Computed values

With PBEsol, quasi-harmonic to first order, at constant pressure, we obtain for AuCu3-type TmTl3 a heat capacity at constant pressure at 300 K by PBEsol of 104.4 J/(mol K).
Calculations on rocksalt lanthanum monoselenide with PBEsol with the coupling to phonons yield a Sommerfeld coefficient γ of 4.41 mJ/(mol K²). Experimentally, it has a Sommerfeld coefficient of 4.4 mJ/(mol K²) (NaCl type, separated from specific heat at medium temperatures).
With harmonic phonons (r2SCAN+U, with PBEsol+U's Born charges), we obtain for triclinic Li9Cr2F15 [No. 2] a vibrational entropy at 298 K by r2SCAN+U of 491 J/(mol K), a lowest phonon among the waves that double the cell (negative if imaginary) by r2SCAN+U of 26 cm⁻¹, a ratio of the lowest phonon gap's upper edge to its lower (1 if there is no gap) by r2SCAN+U of 1, a highest phonon at Γ without the LO shift by r2SCAN+U of 659 cm⁻¹, a most imaginary phonon (negative, or 0 if there is none) by r2SCAN+U of 0 cm⁻¹ and a lowest optical phonon at Γ (negative if imaginary) by r2SCAN+U of 52 cm⁻¹.
Calculations on HfGe [Cmcm] (element: Ge) with PBEsol, harmonic, at constant volume yield a harmonic heat capacity at 298 K by PBEsol of 47.4 J/(mol K).
Calculations on rhombohedral tricalcium uranate (Ca3UO6) [No. 146] with PBEsol, harmonic yield a ratio of the lowest phonon gap's upper edge to its lower (1 if there is no gap) by PBEsol of 1.06, a zero-point energy by PBEsol of 56.6 meV per atom, a vibrational entropy at 298 K by PBEsol of 216 J/(mol K) and a harmonic heat capacity at 298 K by PBEsol of 205 J/(mol K).
Calculations on rhombohedral Rb3Cl2 [No. 166] with PBEsol, harmonic yield a ratio of the lowest phonon gap's upper edge to its lower (1 if there is no gap) by PBEsol of 1.13, a zero-point energy by PBEsol of 14.1 meV per atom, a vibrational entropy at 298 K by PBEsol of 264.0 J/(mol K) and a harmonic heat capacity at 298 K by PBEsol of 123.0 J/(mol K).
Calculations on rhombohedral NiHfCl6 [No. 148] with r2SCAN+U, quasi-harmonic to first order, at constant pressure, with the electrons' part, if any yield a heat capacity at constant pressure at 300 K by r2SCAN+U of 190.4 J/(mol K).
With PET-OMAD-S (machine-learned potential), we obtain for wurtzite gallium(III) phosphide (GaP) an entropy at 298.15 K of 54.70 J/(mol K). In the lab, GaP (F-43m) shows a standard entropy of 12.5 cal/(mol K) (298 K).
With a learned potential, harmonic, on a structure that the potential relaxed and DFT didn't, we obtain for Al4CrO5(OH)5 [Cm] a ratio of the lowest phonon gap's upper edge to its lower (1 if there is no gap) by a learned potential of 1.36, a zero-point energy by a learned potential of 144.9 meV per atom and a vibrational entropy at 298 K by a learned potential of 176 J/(mol K).
With PET-OMAD-S (machine-learned potential), we obtain for cubic LiPd2Sn [No. 225] a lowest optical phonon at the zone centre (negative if imaginary) of 117.9 cm⁻¹, a mean linear thermal expansion coefficient at 300 K of 15.66 10⁻⁶/K, a mean Grüneisen parameter at 300 K of 2.169, a heat capacity at constant pressure at 300 K of 95.16 J/(mol K) and an entropy at 298.15 K of 140.92 J/(mol K).
With r2SCAN, harmonic, at constant volume, we obtain for cubic LiCa2Zn [No. 225] a harmonic heat capacity at 298 K by r2SCAN of 94.8 J/(mol K).
Calculations on orthorhombic B3SbAs2 [No. 44] with PET-OMAD-S (machine-learned potential) yield a mean linear thermal expansion coefficient at 300 K of 4.116 10⁻⁶/K, a mean Grüneisen parameter at 300 K of 0.744, a heat capacity at constant pressure at 300 K of 107.94 J/(mol K) and an entropy at 298.15 K of 109.50 J/(mol K).
Calculations on Hf3NbC4 [Pm-3m] with PET-OMAD-S (machine-learned potential) yield a mean linear thermal expansion coefficient at 300 K of 6.245 10⁻⁶/K, a mean Grüneisen parameter at 300 K of 1.757, a heat capacity at constant pressure at 300 K of 152.88 J/(mol K) and an entropy at 298.15 K of 156.88 J/(mol K).
With DFT-LDA, we obtain for rock-salt CaTe [Fm-3m] a mean linear thermal expansion coefficient at 300 K of 14.47 10⁻⁶/K, a mean Grüneisen parameter at 300 K of 1.454, a heat capacity at constant pressure at 300 K of 48.98 J/(mol K) and an entropy at 298.15 K of 78.78 J/(mol K). As measured, it has a standard entropy of 77 J/(mol K) (cubic).
Calculations on zincblende indium(III) arsenide (InAs) [No. 216] (at a pressure of 4.5 GPa) with DFT (PBE) yield a mean linear thermal expansion coefficient at 300 K of 2.279 10⁻⁶/K, a mean Grüneisen parameter at 300 K of 0.330, a heat capacity at constant pressure at 300 K of 47.34 J/(mol K) and an entropy at 298.15 K of 77.96 J/(mol K). As measured, InAs (F-43m) at ambient pressure has a Grüneisen parameter of 0.54 (298 K), a heat capacity of 47.8 J/(mol K) (single crystal, 298 K) and a standard entropy of 75.7 J/(mol K) (single crystal, 298 K). As measured, InAs (cubic, F-43m) at ambient pressure has a linear thermal expansion coefficient of 4.4 10⁻⁶/K.
With PET-OMAD-S (machine-learned potential), we obtain for SnSi7 [P-4m2] a lowest optical phonon at the zone centre (negative if imaginary) of 65.57 cm⁻¹, a mean linear thermal expansion coefficient at 300 K of 1.892 10⁻⁶/K, a mean Grüneisen parameter at 300 K of 0.280, a heat capacity at constant pressure at 300 K of 166.48 J/(mol K) and an entropy at 298.15 K of 186.56 J/(mol K).
Calculations on cubic ordered Na0.25Li0.75H [No. 221] with DFT (PBEsol) (remark: doubtful) yield a mean linear thermal expansion coefficient at 300 K of 37.19 10⁻⁶/K, a mean Grüneisen parameter at 300 K of 1.343, a heat capacity at constant pressure at 300 K of 32.72 J/(mol K) and an entropy at 298.15 K of 26.26 J/(mol K).
With PBEsol, harmonic, at constant volume, we obtain for rhombohedral HoZrN2 [No. 166] a harmonic heat capacity at 298 K by PBEsol of 80.4 J/(mol K).
With DFT (PBEsol), we obtain for anti-CdCl2-type Cs2O [R-3m] (at 1.5 GPa) a lowest optical phonon at the zone centre (negative if imaginary) of 58.24 cm⁻¹, a mean linear thermal expansion coefficient at 300 K of 24.23 10⁻⁶/K, a thermal expansion coefficient across the c axis at 300 K of 40.07 10⁻⁶/K, a mean Grüneisen parameter at 300 K of 1.107, a heat capacity at constant pressure at 300 K of 73.77 J/(mol K) and an entropy at 298.15 K of 137.73 J/(mol K). When Cs2O (R-3m) at ambient pressure is measured, the heat capacity is 75.99 J/(mol K) (298.15 K, evaluated compilation). When Cs2O (hexagonal, R-3m) at ambient pressure is measured, the standard entropy is 146.9 J/(mol K) (298 K).
Calculations on SrS [Pm-3m] with r2SCAN, harmonic yield a vibrational entropy at 298 K by r2SCAN of 77.2 J/(mol K), a lowest phonon among the waves that double the cell (negative if imaginary) by r2SCAN of 14 cm⁻¹, a highest phonon at Γ without the LO shift by r2SCAN of 125 cm⁻¹, a mean phonon frequency by r2SCAN of 140 cm⁻¹, a zero-point energy by r2SCAN of 26.0 meV per atom and a most imaginary phonon (negative, or 0 if there is none) by r2SCAN of 0 cm⁻¹. In experiments on SrS (NaCl type, Fm-3m), the zone-centre TO phonon is 194 cm⁻¹. In experiments on SrS (cubic, Fm-3m), the standard entropy is 68.2 J/(mol K) (298 K).
With PET-OMAD-S (machine-learned potential), we obtain for tetragonal HfSnO4 [No. 109] a mean linear thermal expansion coefficient at 300 K of 3.354 10⁻⁶/K, a mean Grüneisen parameter at 300 K of 0.756, a heat capacity at constant pressure at 300 K of 115.92 J/(mol K) and an entropy at 298.15 K of 119.76 J/(mol K).
Calculations on BeZn3Te4 [P-43m] with DFT (PBEsol) yield a mean linear thermal expansion coefficient at 300 K of 8.149 10⁻⁶/K, a mean Grüneisen parameter at 300 K of 0.884, a heat capacity at constant pressure at 300 K of 187.52 J/(mol K) and an entropy at 298.15 K of 298.00 J/(mol K).
With self-consistent phonons (a learned potential corrected by PBEsol, on DFT's structure as the potential relaxed it when warm), we obtain for rhombohedral NaAg2SbCl6 [No. 148] (temperature: 300) a vibrational free energy at 300 K by SCPH in a potential corrected to PBEsol of -59.4 meV per atom and a vibrational entropy at 300 K by SCPH in a potential corrected to PBEsol of 442 J/(mol K).
Calculations on LuThPd2 [Amm2] with PBEsol, quasi-harmonic to first order, at constant pressure yield a heat capacity at constant pressure at 300 K by PBEsol of 101.2 J/(mol K).